Laboratory data

| composition | unit cell volume, lab-measured |
|---|---|
| Er3Os4Ge13 (Pr3Rh4Sn13 type, Pm-3n, 40 atoms per cell) | 721.5 Å³, or 18.04 Å³ per atom |
| C7H4Br2O (P21/m, Z = 2, 123 K, diffraction) | 362.8 Å³, or 12.96 Å³ per atom |
| CdS (zincblende, F-43m, Z = 4, 300 K) | 197.1 Å³, or 24.64 Å³ per atom |
| CaS (Fm-3m, 8 atoms per cell, powder, X-ray diffraction) | 184.6 Å³, or 23.08 Å³ per atom |
| BaPd5 (CaCu5 type, P6/mmm, 6 atoms per cell, X-ray powder diffraction) | 115.1 Å³, or 19.18 Å³ per atom |
| YIrSn (Pnma, Z = 4, Guinier powder X-ray diffraction) | 249.6 Å³, or 20.80 Å³ per atom |
| KAgF3 (Pnma, Z = 4, 293 K, diffraction) | 321.8 Å³, or 16.09 Å³ per atom |
| Mg3Si2O5(OH)4 (lizardite-2H1, P63cm, Z = 2, single crystal, X-ray diffraction) | 356.1 Å³, or 9.89 Å³ per atom |
| BaCr2O4 (Pmmn, Z = 4, diffraction) | 374.3 Å³, or 13.37 Å³ per atom |
| Ca3Sc2Ge3O12 (garnet, Ia-3d, Z = 8) | 1955 Å³, or 12.22 Å³ per atom |
| LiAlO2 (α, R-3m, hexagonal axes, Z = 3) | 96.21 Å³, or 8.02 Å³ per atom |
| MgV2O4 (Fd-3m, 56 atoms per cell, powder XRD) | 591.6 Å³, or 10.57 Å³ per atom |